Calculated properties

Q: What does r²SCAN+rVV10 give for Rb₃K₃CdBr₈ (R3̄m)?
A: The mean Bader basin volume V_Bader of Rb is 28.8 Å³, the mean Bader basin volume V_Bader of K is 22.1 Å³, the mean Bader basin volume V_Bader of Cd is 17.6 Å³ and the mean Bader basin volume V_Bader of Br is 43.7 Å³.

Measurements on SiO2 (P3121) find a volume of 12.62 Å³/atom (diffraction).
Q: What does r2SCAN give for SiO2 (C2/c)?
A: The cell volume per atom is 16 Å^3/atom.

Task: estimate the r²SCAN+SOC result for Cr₂RhWO₈ (Cmmm).
Answer: magnetocrystalline anisotropy energy per unit volume 0.56 MJ/m³ and magnetic anisotropy energy (MAE) 0.22 meV per magnetic atom

Experimentally, La (dhcp, P63/mmc) has a shear modulus of 14.9 GPa and a Young's modulus of 38 GPa.
Q: What does r2SCAN give for fcc lanthanum metal (Fm3̄m)?
A: The modulus of rigidity is 11 GPa and the elastic modulus is 28 GPa.

Q: What does r2SCAN give for ordered Zn₀.₂₅Cd₀.₇₅S (I4̄2m)?
A: The static ε_r is 9.

Task: estimate the N12 result for NaCuP₆O₁₆ (C2/m) (remark: doubtful: the cell and its end members may not have kept one structure).
Answer: mixing enthalpy with respect to C2/m NaP₃O₈ and C2/m CuP₃O₈ 12.28 meV/atom

Q: What does r2SCAN give for MnAuSn2 (P-3m1)?
A: The relative change in magnetic moment per unit volumetric strain, (dM/M)/(dV/V) is 0.69 and the hydrostatic bulk modulus is 70.5 GPa.

Q: What does r²SCAN with HSE06 band edges give for N_Se in ordered CuIn₀.₅Al₀.₅Se₂ (I4̄2m) (in the growth that favours it most)?
A: The formation energy for E_F in the middle of the band gap is 2.61 eV.

Task: estimate the PET-MAD-S 1.6 (machine-learned potential) result for AuLi (Pmma) (remark: doubtful).
Answer: maximum zone-centre vibrational frequency of the computational cell 350.6 cm^-1

Q: What does r²SCAN+U give for Mg2Mn3O8 (P63mc)?
A: The E_f is -2.2 eV/atom.

Q: What does r²SCAN+SOC give for holes in Ba₂PdF₆ (Cmce) (remark: The holes are so heavy that they may hop rather than move in bands, which the calculation assumes)?
A: The highest power factor normalised by the relaxation time at 300 K is 4.0 ×10¹⁰ W/(m K² s), the highest power factor normalised by the relaxation time at 600 K is 2.3 ×10¹⁰ W/(m K² s) and the highest power factor normalised by the relaxation time at 900 K is 1.6 ×10¹⁰ W/(m K² s).

Q: What does r2SCAN give for La₄SiO₈ (Pnma)?
A: The calculated volume deformation potential of the minimum direct band gap is -1.07 eV and the hydrostatic bulk modulus is 114 GPa.

Q: What does r2SCAN give for YCmS₃ (Cmcm)?
A: The mean Bader basin volume V_Bader of Y is 14.2 Å³, the average Bader volume of Cm is 19.5 Å³ and the mean Bader basin volume V_Bader of S is 27.9 Å³.

Q: What does r²SCAN+rVV10 give for a CaZn₂As₂(0001)/SrF₂(111) stack?
A: The interface separation energy is 0.854 J m-2, the minimum interfacial distance is 2.14 angstrom and the interface dipole barrier is 1.49 eV.

Q: What does SCAN give for Zr₄Ru (R3̄m)?
A: The E_f is -0.3 eV/atom.

Q: What does r2SCAN give for SrAlGe (P6₃/mmc)?
A: The B_0 is 50 GPa.

Task: estimate the r2SCAN result for Ni4CuZn5 (P4/mmm).
Answer: reflectance at 450 nm 42 %, reflectance at 550 nm 58 %, reflectance at 633 nm 65 % and reflectance at 650 nm 66 %

Q: What does r²SCAN with the gap of HSE06, with independent particles give for Pt₂ThSe₄ (P4₂/mmc)?
A: The imaginary refractive index k of the film at 248 nm is 1.93 and the n_film(248 nm) is 2.57.

Q: What does r2SCAN give for NaV5Se8 (Cm)?
A: The energy separation between the spin-up and spin-down valence band maxima is 0.41 eV and the onset of opposite-spin states above the bottom of the conduction band is 0.47 eV.

Q: What does r²SCAN+rVV10 give for Na₂FeSnS₄ (I4̄)?
A: The m_h (∥ ab) is 2.1 m₀ and the effective hole mass along the crystallographic c axis is 2.2 m₀.

Task: estimate the HSE06+BSE result for NaCaCoH6 (F-43m).
Answer: index of refraction at 589 nm (excitons included) 1.984

Task: estimate the r²SCAN+rVV10 with HSE06 band edges result for Sᵢ in ordered WSe₀.₅S₁.₅ (Pm) (in the growth that favours it most).
Answer: charge-state +1 formation energy (E_F at the VB maximum) 3.74 eV and charge-state 0 formation energy (E_F at the VB maximum) 3.42 eV

Task: estimate the MN15-L result for Y₆In₂O (Fm3̄m).
Answer: mean density of states in a window of roughly ±0.4 eV centred on E_F 0.871 states/eV per atom

Q: What does r²SCAN+rVV10 give for C7H5NO5 (P-1)?
A: The dE_g/dP is -130 meV/GPa, the calculated V(dE_g/dV) is 2.06 eV, the calculated volume deformation potential of the minimum direct band gap is 2.12 eV and the hydrostatic bulk modulus is 15.8 GPa.

As measured, K2GeTe4 (monoclinic) has a density of 4.23 g/cm³ (directly measured).
Task: estimate the r2SCAN result for K₂GeTe₄ (P2₁/c).
Answer: volumetric mass density 4.08 g cm⁻³, energy relative to competing phases -7 meV/atom and E_coh 2.77 eV/atom

Task: estimate the r²SCAN+U result for Lu2CuPo2O6(SO4)2 (P-1).
Answer: EFG V_zz (Lu) -15.5 ×10²¹ V/m², asymmetry parameter η of the Lu EFG tensor 0.92, magnitude of e²qQ/h at the Lu site 1306 MHz, highest ν_NQR(Lu) 254 MHz, EFG V_zz (Cu) -14.5 ×10²¹ V/m² and asymmetry parameter η of the Cu EFG tensor 0.09

Q: What does r²SCAN+rVV10 give for CsBaI₃(110) surface (Pnma)?
A: The surface energy γ is 0.3 J m-2.

Task: estimate the HSE06 result for Zn₄P₆N₁₂S (I4̄3m).
Answer: calculated band gap 5.8 eV

Task: estimate the r²SCAN+U+rVV10 result for VSiF7 (Immm).
Answer: E_f -3.1 eV/atom

Task: estimate the r2SCAN result for Pt₂AgB (R3̄m).
Answer: total DOS at the Fermi energy calculated with SOC 0.26 per eV per atom

Task: estimate the r²SCAN+rVV10 shifted to the HSE06 gap result for Cs₃RbK₂Cl₆ (C2/m).
Answer: direct absorption onset at α = 1 μm⁻¹ 6.35 eV, calculated absorption onset relative to the band gap 0.03 eV, direct absorption onset at α = 10 μm⁻¹ 6.90 eV, α_direct at λ = 589 nm 0.00 per μm and ideal solar cell efficiency η (thickness L = 0.5 μm, direct absorption) 0.0 %

Task: estimate the r2SCAN result for Pd3Zn3Al2 (P-62m).
Answer: magnitude of e²qQ/h at the Zn site 15.7 MHz, highest ν_NQR(Zn) 4.54 MHz, EFG V_zz (Al) 0.19 ×10²¹ V/m², asymmetry parameter η of the Al EFG tensor 0.00, magnitude of e²qQ/h at the Al site 0.678 MHz and highest ν_NQR(Al) 0.204 MHz